{"compound": "AgCaNi2Zn2", "space_group": "P-3m1", "system": "lattice fixed to that of CaAu2AgZn2", "method": "r2SCAN meta-GGA", "remark": "without LO-TO splitting", "highest zone-center phonon [cm-1]": 192}
{"compound": "Mo5Ta", "space_group": "Cmmm", "system": "under an applied pressure of 10 GPa", "method": "PET-OMat-S (machine-learned potential)", "remark": "without LO-TO splitting", "highest zone-center phonon [cm-1]": 272}
{"compound": "CrB-type CoY", "space_group": "Cmcm", "method": "DFT (PBEsol)", "remark": "without LO-TO splitting", "highest zone-center phonon [cm-1]": 261}
{"compound": "BiOSbSr4", "space_group": "I4mm", "method": "r2SCAN meta-GGA", "remark": "without LO-TO splitting", "highest zone-center phonon [cm-1]": 283}
{"compound": "YCu2GeAs", "space_group": "I4mm", "system": "on the lattice of YRu2GeAs", "method": "HSE06 hybrid DFT", "remark": "without LO-TO splitting", "highest zone-center phonon [cm-1]": 284}
{"compound": "CaInPbSc", "space_group": "F-43m", "method": "DFT-LDA", "remark": "without LO-TO splitting", "highest zone-center phonon [cm-1]": 189}
{"compound": "2H-AgGaO2", "space_group": "P63/mmc", "method": "r2SCAN meta-GGA", "remark": "without LO-TO splitting", "highest zone-center phonon [cm-1]": 700, "measured": "AgGaO2 (3-layer polytype, R-3m): highest zone-centre phonon = 674 cm⁻¹ (powder, Raman)"}
{"compound": "P2SrTh", "space_group": "I41/amd", "method": "r2SCAN+rVV10", "remark": "without LO-TO splitting", "highest zone-center phonon [cm-1]": 264}
{"compound": "Ba2O6YZr", "space_group": "C2/m", "method": "MACE-MPA-0 (machine-learned potential)", "remark": "without LO-TO splitting", "highest zone-center phonon [cm-1]": 664}
{"compound": "Co3S2Se2V", "space_group": "Cmm2", "method": "r2SCAN meta-GGA", "remark": "without LO-TO splitting", "highest zone-center phonon [cm-1]": 424}
{"compound": "Co4NbSc", "space_group": "F-43m", "system": "+2% biaxial (110) strain at constant perpendicular cell length", "method": "PET-OMat-S (machine-learned potential)", "remark": "without LO-TO splitting", "highest zone-center phonon [cm-1]": 305}
{"compound": "Ga3InP2Sb2", "space_group": "Pm", "system": "uniaxial strain ε = -4.5% along [100]", "method": "SevenNet-l3i5 (machine-learned potential)", "remark": "without LO-TO splitting", "highest zone-center phonon [cm-1]": 324}
{"compound": "HfMn4Zr", "space_group": "F-43m", "system": "uniaxial [110] strain of +1%, laterally clamped", "method": "DFT (PBEsol)", "remark": "without LO-TO splitting", "highest zone-center phonon [cm-1]": 324}
{"compound": "BiCuF2S", "space_group": "Cmcm", "method": "r2SCAN meta-GGA", "remark": "without LO-TO splitting", "highest zone-center phonon [cm-1]": 453}
{"compound": "Al2MgS4", "space_group": "P-42m", "method": "HSE12", "remark": "without LO-TO splitting", "highest zone-center phonon [cm-1]": 500}
{"compound": "N6TiY5", "space_group": "C2/m", "method": "PET-MAD-S 1.6 (machine-learned potential)", "remark": "without LO-TO splitting", "highest zone-center phonon [cm-1]": 585}
{"compound": "Ni3Al2Bi", "space_group": "P-6m2", "method": "DFT (PBEsol)", "remark": "without LO-TO splitting", "highest zone-center phonon [cm-1]": 312}
{"compound": "FeLa2O7Sb", "space_group": "Imma", "method": "r2SCAN+U", "remark": "without LO-TO splitting", "highest zone-center phonon [cm-1]": 712}
{"compound": "MoP", "space_group": "P-6m2", "system": "+2.4% uniaxial strain along [1-100]", "method": "PET-MAD-S 1.6 (machine-learned potential)", "remark": "without LO-TO splitting", "highest zone-center phonon [cm-1]": 370, "measured": "unstrained MoP (P-6m2): highest zone-centre phonon = 409 cm⁻¹ (single crystal, Raman at room temperature)"}
{"compound": "MoRh3Al2", "space_group": "P4/mmm", "method": "HSE12s", "remark": "without LO-TO splitting", "highest zone-center phonon [cm-1]": 400}
{"compound": "CdCl4K2", "space_group": "C2/m", "method": "SevenNet-0+D3(BJ) (machine-learned potential)", "remark": "without LO-TO splitting", "highest zone-center phonon [cm-1]": 229}
{"compound": "Al3NiRu2", "space_group": "P-3m1", "system": "under an applied pressure of 5 GPa", "method": "HSE12s", "remark": "without LO-TO splitting", "highest zone-center phonon [cm-1]": 380}
{"compound": "Cu2In4SbPS4", "space_group": "C222", "method": "PET-OMat-S (machine-learned potential)", "remark": "without LO-TO splitting", "highest zone-center phonon [cm-1]": 301}
{"compound": "As2CSc2Y2", "space_group": "I4/mmm", "method": "PET-OMAD-S (machine-learned potential)", "remark": "without LO-TO splitting", "highest zone-center phonon [cm-1]": 583}